Experimental results

Task: give the experimental result for Ca2PN3 (Cmce, Z = 8, single crystal, 293 K, single-crystal X-ray diffraction).
Answer: unit-cell volume 605 Å³, or 12.60 Å³ per atom

Task: give the experimental result for LaNiSi (I41md, Z = 4, powder XRD).
Answer: unit-cell volume 245.5 Å³, or 20.46 Å³ per atom